amorphous Ti40Al35C25 by r²SCAN (remark: a learned potential made the glass) → specific mass 3.78 g/cm³
La2CuRhO6 (space group R-3) by r²SCAN → NN Cu–O separation 2.01 Å, NN Rh–O separation 2.02 Å, NN La–O separation 2.38 Å
calcium nickel osmium oxide (Ca2NiOsO6) (space group P21/c) by r2SCAN+U → electron spin polarisation at εF -100 %
C (space group Fd-3m), under uniaxial strain of +2.4% in the [111] direction by r2SCAN+D4 → static dielectric constant 5.8; vs experiment: unstrained C (diamond, Fd-3m): static permittivity 5.7 (CVD)
Sr2Ca3Zn4 (space group P21/c) by r²SCAN → Vzz(Sr) -3.18 ×10²¹ V/m², EFG asymmetry (Sr) 0.72, absolute value of the nuclear quadrupole coupling constant of strontium 23.5 MHz, maximum strontium nuclear quadrupole resonance (NQR) frequency 3.74 MHz
Ca2Rh2AsP (space group Pmc21) by r²SCAN → Vzz(As) 3.02 ×10²¹ V/m², EFG asymmetry (As) 0.38, absolute value of the nuclear quadrupole coupling constant of arsenic 22.7 MHz, maximum arsenic nuclear quadrupole resonance (NQR) frequency 11.6 MHz, Vzz(P) 5.83 ×10²¹ V/m², EFG asymmetry (P) 0.34
intermetallic TiRh2Sn (space group I4/mmm), Ti-site Mn (Mn_Ti), on 1 of 8 sublattice sites by PBEsol → density of states within about 0.4 eV of the Fermi energy 0.553 states/eV per atom, near-EF spin polarization 6.30 %, total spin magnetic moment of the cell 4.238 Bohr magnetons, highest spin magnetic moment among all atomic sites 3.732 Bohr magnetons
zirconium boride (Zr5B6) (space group Cmmm) by r²SCAN → shortest B–B bond length 1.85 Å, NN Zr–B separation 2.52 Å
CaAl2O7B2 (space group R-3c), B-site Si (Si_B), in the growth environment that most promotes this defect by r2SCAN with HSE06 band edges → charge-state +1 formation energy (EF at the VB maximum) -1.00 eV, charge-state 0 formation energy (EF at the VB maximum) 2.17 eV, charge-state -1 formation energy (EF at the VB maximum) 6.94 eV
2H-MoTe2, under uniaxial strain of -0.5% in the [11-20] direction by M08-HX → calculated energy gap 2.99 eV; vs experiment: MoTe2 (P63/mmc): band gap 1.04 eV (unstrained, layered flake in photodetector)
α-AlLi5O4, O-site C (C_O), Wyckoff position 8c at (0.01, 0.51, 0.75), growth conditions giving the defect its lowest formation energy by r2SCAN with HSE06 band edges (remark: further charges may be stable) → charge-state +1 formation energy (EF at the VB maximum) 1.20 eV, charge-state 0 formation energy (EF at the VB maximum) 3.42 eV, charge-state -1 formation energy (EF at the VB maximum) 7.81 eV, charge-state -2 formation energy (EF at the VB maximum) 13.55 eV
Y2RhAuAl4 (space group Amm2) by r²SCAN → worst-axis ρ0λ 41.2 ×10⁻¹⁶ Ω m²
Mg2Sn(CN2)N2 (space group P-3m1) by r²SCAN → G 46 GPa, Young's modulus 126 GPa
InSbS3 (space group Pnma) by r2SCAN+rVV10 → occupation n_5s per In atom 0.9, centroid of the occupied In 5s PDOS (E_VBM = 0) -5.86 eV, occupation n_5p per In atom 1.6, occupation n_5s per Sb atom 1.9, centroid of the occupied Sb 5s PDOS (E_VBM = 0) -7.92 eV, occupation n_5p per Sb atom 2.4
Pb2NpO5 (space group Immm) by r²SCAN → calculated minimum vertical gap between the valence and conduction bands 1.92 eV, calculated band gap including spin-orbit coupling 1.60 eV
intermetallic YAg (space group Pm-3m) by BEEF-vdW → average volume per atom 24.6 Å³ per atom; vs experiment: volume 23.52 Å³/atom (diffraction)